[GGA-PBE] AlB₂N₂P (#119), under biaxial strain of +2.4% in the (001) plane: mean atomic volume = 9.8 Å3/atom
[PBEsol+D3] beta-Li₃Sb, uniaxial [110] strain of -0.8%: mean atomic volume = 16.5 Å3/atom [lab value: unstrained Li3Sb (Fm-3m): volume 17.64 Å³/atom (diffraction)]
[r²SCAN] BaHgPb (P-3m1): mean atomic volume = 35.1 Å3/atom
[r²SCAN] Sr-Lu-Pd compound SrLuPd (#189): mean atomic volume = 27.5 Å3/atom
[r²SCAN] B2 NiTi: mean atomic volume = 13.3 Å3/atom [lab value: NiTi (P21/m): volume 13.73 Å³/atom (diffraction)]
[GGA-PBEsol] Li-Pt-Ga compound LiPtGa₂ (#225): mean atomic volume = 14.1 Å3/atom [lab value: volume 13.87 Å³/atom (diffraction)]
[r²SCAN] NaSi3BO8 (P-1): mean atomic volume = 11.3 Å3/atom [lab value: volume 11.33 Å³/atom (diffraction)]
[rev-vdW-DF2] thallium gold oxide TlAuO (#65): mean atomic volume = 28.6 Å3/atom
[HSE] potassium bismuth titanium oxide KBiTi₂O₆ (#107): mean atomic volume = 13.6 Å3/atom
[GFN1-xTB (tight binding)] Si₃C (#160), at p = 10 GPa (remark: doubtful: it relaxed to a cell whose proportions differ from the given one's by over 8%): mean atomic volume = 15.1 Å3/atom
[r²SCAN] Zr-Pt-Al compound ZrPtAl (#189): mean atomic volume = 17.7 Å3/atom
[r²SCAN] MgZrNi2Bi2 (P-4m2): mean atomic volume = 20.1 Å3/atom
[GGA-PBEsol] face-centered tetragonal In: mean atomic volume = 25.7 Å3/atom [lab value: volume 26.02 Å³/atom (diffraction)]
[DFT-LDA] Au-Ag-Zn compound AuAgZn₂ (#225): mean atomic volume = 14.7 Å3/atom [lab value: volume 15.60 Å³/atom (diffraction)]
[r²SCAN] Nd2Ti2O7 (P21/c): mean atomic volume = 12.4 Å3/atom [lab value: Nd2Ti2O7 (P21): volume 12.26 Å³/atom (293 K, diffraction)]
[r²SCAN] cesium silver fluoride CsAgF₆ (#166): mean atomic volume = 18.2 Å3/atom
[r²SCAN] gallium scandium indium nitride GaScIn₂N₄ (#166): mean atomic volume = 11.6 Å3/atom
[r²SCAN] barium tantalum tungsten oxide Ba₄Ta₂WO₁₂ (#166): mean atomic volume = 14.4 Å3/atom
[r²SCAN+rVV10] lanthanum silver cadmium antimonide LaAgCdSb₂ (#156): mean atomic volume = 28.2 Å3/atom
[MACE-MPA-0+D3(BJ) (machine-learned potential)] rock-salt CaSe (Fm-3m): mean atomic volume = 25.6 Å3/atom
[r²SCAN+rVV10] cesium vanadium hydride CsVH₃ (#194): mean atomic volume = 17.2 Å3/atom
[HSE06+D3] SnNH₂F (#11): mean atomic volume = 11.6 Å3/atom
[HSE] lead platinum fluoride PbPtF₄ (#140): mean atomic volume = 16.2 Å3/atom
[r²SCAN+D4] Cd₂SCl₂ (#119): mean atomic volume = 26.9 Å3/atom
[optB88-vdW] vacancy-ordered double perovskite SnCs₂Br₆: mean atomic volume = 35.8 Å3/atom
[r²SCAN+U] CeLaTeF₄ (#160): mean atomic volume = 17.9 Å3/atom
[r²SCAN+U] nickel manganese oxide NiMnO₂ (#166): mean atomic volume = 10.0 Å3/atom
[GGA-PBE] OsSbTe (P21/c), no spin: mean atomic volume = 23.0 Å3/atom
[GGA-PBEsol] Hf2CN (P-6m2): mean atomic volume = 11.9 Å3/atom
[GGA-PBE] DyCo2Ge2 (I4/mmm): mean atomic volume = 15.8 Å3/atom
[r²SCAN+D4] LiBrClO₂ (#12): mean atomic volume = 19.6 Å3/atom
[MACE-MPA-0 (machine-learned potential)] gray tin (Sn), under biaxial strain of -3% in the (001) plane: mean atomic volume = 34.9 Å3/atom [lab value: unstrained Sn (Fd-3m): volume 34.19 Å³/atom (diffraction)]